Calculations on the rubidium yttrium sulfide RbYS2 (R-3m, #166) with DFT-PBEsol yield a frequency of the lowest Γ-point optical mode (negative values denote imaginary frequencies) of 78.01 1/cm, a linear CTE α_avg (300 K) of 14.39 ppm/K, an α⊥c(300 K) of 11.90 ppm/K, a linear thermal expansivity along c at 300 K of 19.36 ppm/K, a mode-averaged Grüneisen parameter at T = 300 K of 1.362 and a Cp at 300 K of 95.60 J/(mol K).

With PET-OMAD-S (machine-learned potential), we obtain for C15 CaAl2 (Fd-3m, #227) a frequency of the lowest Γ-point optical mode (negative values denote imaginary frequencies) of 149.5 1/cm, a linear CTE α_avg (300 K) of 10.65 ppm/K, a mode-averaged Grüneisen parameter at T = 300 K of 0.939, a Cp at 300 K of 70.35 J/(mol K) and a S_298.15 of 88.20 J/(mol K). In experiments on it, the standard entropy is 85.4 J/(mol K) (298 K).

Calculations on intermetallic LiAg2Al (Fm-3m, #225) with DFT-PBEsol yield a frequency of the lowest Γ-point optical mode (negative values denote imaginary frequencies) of 106.6 1/cm, a linear CTE α_avg (300 K) of 19.00 ppm/K, a mode-averaged Grüneisen parameter at T = 300 K of 1.979, a Cp at 300 K of 94.68 J/(mol K) and a S_298.15 of 132.52 J/(mol K).

Calculations on ScPd2Ga (Fm-3m) with DFT-PBEsol yield a frequency of the lowest Γ-point optical mode (negative values denote imaginary frequencies) of 97.98 1/cm, a linear CTE α_avg (300 K) of 14.91 ppm/K, a mode-averaged Grüneisen parameter at T = 300 K of 2.542, a Cp at 300 K of 100.20 J/(mol K) and a S_298.15 of 155.72 J/(mol K).

Calculations on the indium gallium nitride InGaN2 (P-4m2, #115) with PET-OMAD-S (machine-learned potential) yield a frequency of the lowest Γ-point optical mode (negative values denote imaginary frequencies) of 140.2 1/cm, a linear CTE α_avg (300 K) of 4.469 ppm/K, a mode-averaged Grüneisen parameter at T = 300 K of 0.866, a Cp at 300 K of 75.84 J/(mol K) and a S_298.15 of 80.52 J/(mol K).

Calculations on MgAgAs-type LuNiSb with DFT-PBEsol yield a frequency of the lowest Γ-point optical mode (negative values denote imaginary frequencies) of 161.1 1/cm, a linear CTE α_avg (300 K) of 10.27 ppm/K, a mode-averaged Grüneisen parameter at T = 300 K of 1.646, a Cp at 300 K of 72.69 J/(mol K) and a S_298.15 of 107.07 J/(mol K).

Calculations on Hf1 S1 Te1 (F-43m, #216) with DFT-PBEsol yield a frequency of the lowest Γ-point optical mode (negative values denote imaginary frequencies) of 47.24 1/cm, a linear CTE α_avg (300 K) of 10.73 ppm/K, a mode-averaged Grüneisen parameter at T = 300 K of 0.880, a Cp at 300 K of 71.28 J/(mol K) and a S_298.15 of 113.19 J/(mol K).

Calculations on the strontium zinc arsenide SrZn2As2 (P-3m1, #164) with DFT-PBEsol yield a frequency of the lowest Γ-point optical mode (negative values denote imaginary frequencies) of 58.57 1/cm, a linear CTE α_avg (300 K) of 14.06 ppm/K, an α⊥c(300 K) of 12.37 ppm/K, a linear thermal expansivity along c at 300 K of 17.45 ppm/K, a mode-averaged Grüneisen parameter at T = 300 K of 1.418 and a Cp at 300 K of 121.90 J/(mol K).

With DFT-PBEsol, we obtain for NbIr3 (Pm-3m) a frequency of the lowest Γ-point optical mode (negative values denote imaginary frequencies) of 141.2 1/cm, a linear CTE α_avg (300 K) of 5.948 ppm/K, a mode-averaged Grüneisen parameter at T = 300 K of 2.289, a Cp at 300 K of 97.04 J/(mol K) and a S_298.15 of 131.80 J/(mol K).

With PET-OMAD-S (machine-learned potential), we obtain for the sodium aluminum silicide NaAlSi (P4/nmm, #129) (pressurized to 4 GPa) a frequency of the lowest Γ-point optical mode (negative values denote imaginary frequencies) of 138.1 1/cm, a linear CTE α_avg (300 K) of 16.13 ppm/K, an α⊥c(300 K) of 14.49 ppm/K, a linear thermal expansivity along c at 300 K of 19.42 ppm/K, a mode-averaged Grüneisen parameter at T = 300 K of 1.389 and a Cp at 300 K of 68.07 J/(mol K).

Calculations on Li2O (Fm-3m) with PET-OMAD-S (machine-learned potential) yield a frequency of the lowest Γ-point optical mode (negative values denote imaginary frequencies) of 441.9 1/cm, a linear CTE α_avg (300 K) of 21.17 ppm/K, a mode-averaged Grüneisen parameter at T = 300 K of 1.389, a Cp at 300 K of 53.85 J/(mol K) and a S_298.15 of 37.02 J/(mol K). In the lab, it shows a linear thermal expansion coefficient of 33.6 10⁻⁶/K (300 to 1280 K, mean linear coefficient), a heat capacity of 54.1 J/(mol K) (298 K) and a standard entropy of 38 J/(mol K) (cubic).

Calculations on Nb3Sb (Pm-3n) with DFT-PBEsol yield a frequency of the lowest Γ-point optical mode (negative values denote imaginary frequencies) of 113.2 1/cm, a linear CTE α_avg (300 K) of 6.924 ppm/K, a mode-averaged Grüneisen parameter at T = 300 K of 1.771, a Cp at 300 K of 96.56 J/(mol K) and a S_298.15 of 126.60 J/(mol K). Measurements on Nb0.75Sb0.25 (alloy, Pm-3n) find a heat capacity of 24.45 J/(mol K) (300 K, heat-pulse calorimetry).

With PET-OMAD-S (machine-learned potential), we obtain for the molybdenum boride MoB (I4_1/amd, #141) a frequency of the lowest Γ-point optical mode (negative values denote imaginary frequencies) of 152.3 1/cm, a linear CTE α_avg (300 K) of 6.694 ppm/K, a mode-averaged Grüneisen parameter at T = 300 K of 1.870, a Cp at 300 K of 37.60 J/(mol K) and a S_298.15 of 35.42 J/(mol K). Experiment gives it a heat capacity of 39.4 J/(mol K) (polycrystal, 298.16 K, drop calorimetry) and a standard entropy of 25.3 J/(mol K) (tetragonal, 298 K).

Calculations on the aluminum scandium indium nitride AlScIn2N4 (R-3m, #166) with PET-OMAD-S (machine-learned potential) yield a frequency of the lowest Γ-point optical mode (negative values denote imaginary frequencies) of 95.33 1/cm, a linear CTE α_avg (300 K) of 10.00 ppm/K, an α⊥c(300 K) of 10.13 ppm/K, a linear thermal expansivity along c at 300 K of 9.732 ppm/K, a mode-averaged Grüneisen parameter at T = 300 K of 2.028 and a Cp at 300 K of 161.68 J/(mol K).

Calculations on the sodium indium oxide NaInO2 (R-3m, #166) with DFT-PBEsol yield a frequency of the lowest Γ-point optical mode (negative values denote imaginary frequencies) of 146.6 1/cm, a linear CTE α_avg (300 K) of 14.01 ppm/K, an α⊥c(300 K) of 10.33 ppm/K, a linear thermal expansivity along c at 300 K of 21.38 ppm/K, a mode-averaged Grüneisen parameter at T = 300 K of 1.438 and a Cp at 300 K of 85.56 J/(mol K).

Calculations on wurtzite GaN (P6_3mc, #186) with PET-OMAD-S (machine-learned potential) yield a frequency of the lowest Γ-point optical mode (negative values denote imaginary frequencies) of 132.5 1/cm, a linear CTE α_avg (300 K) of 4.407 ppm/K, an α⊥c(300 K) of 3.868 ppm/K, a linear thermal expansivity along c at 300 K of 5.485 ppm/K, a mode-averaged Grüneisen parameter at T = 300 K of 0.916 and a Cp at 300 K of 35.98 J/(mol K). Measurements on GaN (P63mc) find a linear thermal expansion coefficient of 5.59 10⁻⁶/K (hexagonal), a linear thermal expansion coefficient of 5.59 10⁻⁶/K (hexagonal, in the basal plane), a linear thermal expansion coefficient of 3.17 10⁻⁶/K (along c, 300 K) and a heat capacity of 36 J/(mol K).